Simulation summary

Formula  Space group  System  Method  Remark  Result  experiment
CaCu6Al6  Immm  -  r²SCAN  -  elastic shear modulus 77.8 GPa; Young's modulus 190 GPa; Poisson's ratio (μ) 0.22; density 5.19 g/cm^3; bulk modulus B 113 GPa; Ranganathan–Ostoja-Starzewski anisotropy index 0.16  -
LaPtCuGe2  P4/nmm  -  r²SCAN  -  plasma energy ħω_p 5.07 eV; r.m.s. Fermi speed 7.02 ×10⁵ m/s; figure of merit ρ_0λ 14.3 ×10⁻¹⁶ Ω m²; ħω_p,min 3.92 eV; maximum Drude plasma frequency 5.55 eV; product of resistivity and electron mean free path along the most favourable axis 12.1 ×10⁻¹⁶ Ω m²  -
Ca3YAg4  P4/mmm  -  r²SCAN  -  average Bader volume of Ca 15.2 Å³; average Bader volume of Y 17.1 Å³; average Bader volume of Ag 33.9 Å³  -
ZrFeZn2  Cmcm  -  r²SCAN  -  maximum integrated spin magnetization within an atomic sphere 2.68 Bohr magnetons  -
CsU(AsO4)2  P-3m1  -  HSE  -  calculated smallest valence-to-conduction band separation at the same k-point 3.93 eV  -
BaMgIrIn2  P4/mmm  -  r²SCAN  -  imaginary part of the interband dielectric function at 0.5 eV 8.3; imaginary part of the interband dielectric function at 0.75 eV 7.4; imaginary part of the interband dielectric function at 1 eV 8.2; imaginary part of the interband dielectric function at 1.25 eV 10; imaginary part of the interband dielectric function at 1.5 eV 12; imaginary part of the interband dielectric function at 2 eV 16  -
tungsten sulfoselenide  P-3m1  -  HSE  -  electronic part of the relative permittivity (ε_el) 10.9; index of refraction (n) 3.30; linear birefringence 1.304; R (below E_g) 0.286; electronic polarizability α_e 10.6 Å³ per formula unit  -
Mg2ZnO3  Pmmm  -  GGA-PBEsol  -  formation energy from the elements -2.3 eV atom⁻¹  -
copper metavanadate  C2/c  -  HSE  -  largest unsigned sphere-projected magnetic moment among copper sites 0.76 Bohr magnetons  CuV2O6 (triclinic, P-1): ordered moment = 0.72 μB (for Cu, 0 K, powder neutron diffraction with NMR extrapolation)
Al17O21N3  P1  N vacancy (VN), Wyckoff position 1a (0.86, 0.09, 0.84)  r2SCAN with HSE06 band edges  further charges may be stable  E_ZPL (electron capture, initial charge +2) 4.05 eV; average phonon energy ⟨ħω⟩ for electron trapping at a defect of charge +2 71 meV; emission peak energy for radiative electron capture in charge state +2 2.67 eV  -
Mg14CoFeO16  P4/mmm  -  HSE  -  largest unsigned sphere-projected magnetic moment among iron sites 3.44 Bohr magnetons; largest unsigned sphere-projected magnetic moment among cobalt sites 2.60 Bohr magnetons  -
Zr2CuAuGa2  P3m1  -  r²SCAN  -  DOS at the Fermi level (SOC included) 0.27 per eV per atom  -
CsBe2MnCl8  P-1  -  r2SCAN+U+rVV10  -  nearest-neighbour bond length d(Be–Cl) 1.95 Å; nearest-neighbour bond length d(Mn–Cl) 2.34 Å; nearest-neighbour bond length d(Cs–Cl) 3.46 Å  -
strontium tellurate  R-3m  -  N12  -  min. optical phonon freq. at Γ (imag. as negative) -60.72 cm⁻¹; direction-averaged optical dielectric constant 6.135; zero-frequency electronic refractive index (directional average) 2.477  -
chromium orthovanadate  Cmmm  -  r²SCAN  -  formation energy from the elements -2.4 eV atom⁻¹  -
BiTi2O6  P-62m  -  r2SCAN+rVV10  -  formation energy from the elements -2.4 eV atom⁻¹  -
Mg2Sn2GeO8  C2/m  (100) face, d_slab = 5.0 Å  rigid-ion Morse (force field)  -  specific surface energy 0.8 J m⁻²  -
SrTiO3/SrSnxTi1−xO3 (x = 0.75) heterojunction (substrate: KNbO3(001))  -  -  a dielectric-dependent hybrid+SOC  this method failed a lab check: barrier for electrons  barrier height for electrons going from SrTiO3 to SrSn0.75Ti0.25O3 1.064 eV  -
ScZr2Ru4Ga  R-3m  -  r²SCAN  -  3d orbital population per Sc atom (occupied states) 1.8; occupied Sc 3d band center relative to the Fermi level -2.09 eV; 4d orbital population per Zr atom (occupied states) 2.9; occupied Zr 4d band center relative to the Fermi level -2.54 eV; 4d orbital population per Ru atom (occupied states) 7.5; occupied Ru 4d band center relative to the Fermi level -2.08 eV  -
Fe2VAl  Fm-3m  -  r²SCAN  -  splitting of the top two valence bands 0.00 eV  -
barium gallate  Cmc21  -  r²SCAN  -  E_hull 0.0 meV atom⁻¹; energy of cohesion 5.18 eV atom⁻¹; density 5.29 g/cm^3  -
PdNiGe  P4/nmm  -  r²SCAN  -  cell length a 3.611 Å; c 6.213 Å; density 9.744 g/cm^3; mean nearest-neighbour (NN) spacing 2.391 Å; mean nearest-neighbour (NN) distance of palladium for a coordination number of 13 2.841 Å  a = 3.595, c = 6.272 Å (PbFCl type, X-ray diffraction), density = 9.74 g/cm³ (PbFCl type, X-ray density, X-ray diffraction)
Y2AuAl2  P4/mbm  -  r²SCAN  -  NN Al–Al separation 2.63 Å; nearest-neighbour bond length d(Au–Al) 2.67 Å; nearest-neighbour bond length d(Y–Al) 3.01 Å  -
Mg3Pd4Sn2  P-3m1  -  PET-MAD-S 1.6 (machine-learned potential)  -  min. optical phonon freq. at Γ (imag. as negative) 48.97 cm⁻¹  -
cesium nonachlorodibismuthate  P-3m1  -  r2SCAN+rVV10  -  electron effective mass m* 0.65 m0  -
MnPtZn2  I4/mmm  -  r²SCAN  -  modulus of the Mn atomic spin moment with SO coupling 3.97 Bohr magnetons  -
Fe5Si2B  I4/mcm  -  r²SCAN  -  V/N 10 Å^3/atom  -
KLaTi2O6  C2/m  -  PBEsol+DMFT  -  largest long-lived d-shell local moment in the paramagnetic state 0.013 Bohr magnetons; largest instantaneous d-shell magnetic moment 1.201 Bohr magnetons  -
Mg2V4B9  R-3m  -  r²SCAN  -  formation energy from the elements -0.6 eV atom⁻¹  -
CrNi7  Fm-3m  -  OFR2  doubtful: it includes the strain energy of another functional's geometry  formation energy from the elements 0.0 eV atom⁻¹  -
Cu2HgSnTe2Se2  C2  -  GW (G0W0 from HSE06)  -  Z(VBM) 0.71; renormalisation factor Z at the conduction-band minimum 0.74  -
argutite (germanium oxide)  -  O vacancy paired with N substituting for O (VO–NO)  PBE0  N_O–v_O(+4) may not be converged  E_b ((N_O-V_O)•••• formed from N_O•• + V_O••, positive means attraction) 0.19 eV  -